Computed values

- YPtAs-type BaPtAs: r2SCAN+rVV10 density 8.80 g/cm3, formation energy ΔEcp relative to the most competing phases 26 meV/atom, atomisation energy per atom 4.93 eV/atom, total density of states (TDOS) at EF 0.56 per eV per atom
- monoclinic tungsten molybdenum selenide (WMoSe₄) (C2/m), nanosheet, 2 layers: LDA cleavage energy Ecl 0.3 J/m²
- orthorhombic potassium cobalt manganese sulfide (K₂CoMnS₄) (Fddd): r²SCAN density 2.72 g/cm3, formation energy ΔEcp relative to the most competing phases 13 meV/atom, atomisation energy per atom 3.69 eV/atom
- rhombohedral lithium copper chloride (Li₄CuCl₅) (R3m): r2SCAN+rVV10, averaged at 300 K average hole effective mass 2.45 m_e
- trigonal magnesium cadmium mercury sulfide (MgCdHgS₃) (P3m1): GW (G₀W₀@PBE) theoretical Eg (direct) 1.334 eV
- orthorhombic potassium platinum arsenide (K₂PtAs₂) (Cmcm): GGA-PBE mean atomic volume 29 Å3/atom
- cubic intermetallic ZrTc₂ (Fd3̄m): PBEsol with the coupling to phonons Sommerfeld constant γ 22.20 mJ/(mol K²)
- tetragonal B₃N₂P (I4̄m2): GGA-PBEsol C33 567.3 GPa, C44 294.9 GPa, Hill-averaged Poisson ratio 0.146, empirical Vickers hardness estimate 38.34 GPa, polycrystalline P-wave velocity 13.57 km/s, transverse sound velocity vt of the polycrystalline aggregate 8.733 km/s
- B2 LuAu, +3% biaxial strain in the (001) plane: r²SCAN intrinsic resistivity at 300 K 21 uOhm cm
- monoclinic LiBeB₂N₃ (Cm): at 0 K, PBE largest component of the clamped Pockels tensor 6.33 pm/V, highest clamped EO figure of merit n³r 55.1 pm/V, max. n³r^S/ε (ε parallel to the field) 7.38 pm/V
- HfGeO4 (I41/a): PET-OMAD-S (machine-learned potential) (remark: without LO-TO splitting) highest optical phonon frequency at Γ 766 cm^-1
- orthorhombic TlPbPS₄ (Pnma): r2SCAN+rVV10 magnetization M 0.0 μB/atom
- zircon-type tantalum borate: an independent-particle absorption spectrum (r2SCAN, shifted to HSE06's gap) optical absorption coefficient α at 589 nm 0.00 per μm, birefringence at 589 nm 0.059, theoretical energy of the absorption threshold above the fundamental gap 0.18 eV
- tetragonal strontium titanium manganese oxide (Sr₂TiMnO₆) (P4/mmm), -1% uniaxial strain along [100]: PET-OMat-S (machine-learned potential) (remark: not the ground state) mean atomic volume 12 Å3/atom
- LiBaP (P213): HSE06 theoretical minimum direct band gap 2.53 eV
- anatase titanium dioxide (I4₁/amd): GGA-PBEsol (remark: without LO-TO splitting) highest optical phonon frequency at Γ 620 cm^-1 [experimental value: highest zone-centre phonon = 639 cm⁻¹ (anatase, powder, Raman)]
- orthorhombic rubidium gold phosphide (Rb₂AuP) (Cmcm): r2SCAN+rVV10 wavenumber of the lowest optical phonon at the Γ point 47 cm^-1, frequency of the highest optical mode at the Γ point (LO–TO splitting included) 313 cm^-1
- 3R-MoS2 (R3m), -0.5% biaxial strain in the (0001) plane: PBE+D3(BJ) lowest Γ-point phonon frequency excluding acoustic modes (imaginary reported as negative) 287.5 cm^-1, average high-frequency dielectric constant 12.97, long-wavelength index of refraction (isotropic average) 3.601 [experimental value: unstrained MoS2 (2H, P63/mmc): electronic permittivity = 15.2 (in the basal plane, 298 K, Lorentz oscillator reflectance fit); unstrained MoS2 (3-layer polytype, R3m): refractive index = 4.12 (at 1520 nm, in the basal plane, s-SNOM imaging of waveguide modes)]
- tetragonal In₃NAs₂ (I4̄m2): GGA-PBEsol (remark: without LO-TO splitting) highest optical phonon frequency at Γ 381 cm^-1
- K3AuGe4 (Pmmn): HSE06 theoretical minimum direct band gap 1.32 eV
- tetragonal rhodium copper hydride (RhCuH) (P4/mmm): linear response in PBEsol electron-phonon coupling strength 0.34
- rhombohedral Mg₂Cd₂SeS₃ (R3̄m): r2SCAN+rVV10 density 4.79 g/cm3, formation energy ΔEcp relative to the most competing phases 53 meV/atom, atomisation energy per atom 3.45 eV/atom
- rock-salt calcium telluride (Fm3̄m), at 6 GPa: GGA-PBEsol theoretical Eg (direct) 2.291 eV
- KBaBi (Pnma): a learned potential, Reuss's bound at 300 K, on a structure that the potential relaxed and DFT didn't Reuss-averaged bulk modulus BR at room temperature (ML potential) 19 GPa
- wurtzite cadmium selenide (P6₃mc), -3% biaxial strain in the (0001) plane: GGA-PBEsol strain perpendicular to the (0001) plane 2.786 %
- orthorhombic titanium molybdenum boride (Ti₂MoB₄) (Imm2): r²SCAN density 5.86 g/cm3, formation energy ΔEcp relative to the most competing phases 13 meV/atom, atomisation energy per atom 6.62 eV/atom, total density of states (TDOS) at EF 0.09 per eV per atom
- trigonal scandium platinum phosphide (Sc₅PtP) (P3m1): r²SCAN maximum local magnetic moment 0.56 Bohr magnetons, saturation magnetic polarisation Js 0.07 T, magnitude of the spin polarization at the Fermi level 6 %, energy advantage of parallel spin alignment over the best alternative arrangement 4 meV per magnetic atom
- BaFe2PbO6 (P4/mmm), on the lattice of SrFe2PbO6: AM05 D(E) averaged from about 0.2 eV below to about 0.2 eV above EF 0.241 states/eV per atom, spin polarisation near the Fermi level -7.91 %, maximum local spin moment 2.911 Bohr magnetons
- α-lithium aluminate, +1.6% biaxial strain in the (11-20) plane: MACE-MPA-0 (machine-learned potential) total energy per atom referenced to zero strain 4.561 meV/atom, mean in-plane normal stress in the tension-positive convention 5.319 GPa
- rhombohedral PrThAsSe (R3m): r2SCAN+rVV10 (remark: 4f moments left out) magnetization M 0.0 μB/atom
- delafossite CoPdO2 (R-3m): r²SCAN density 8.01 g/cm3, atomisation energy per atom 4.70 eV/atom, total density of states (TDOS) at EF 0.125 per eV per atom
- tetragonal intermetallic NbRuCo₂ (P4/mmm): SevenNet-l3i5 (machine-learned potential) lowest Γ-point phonon frequency excluding acoustic modes (imaginary reported as negative) 66.75 cm^-1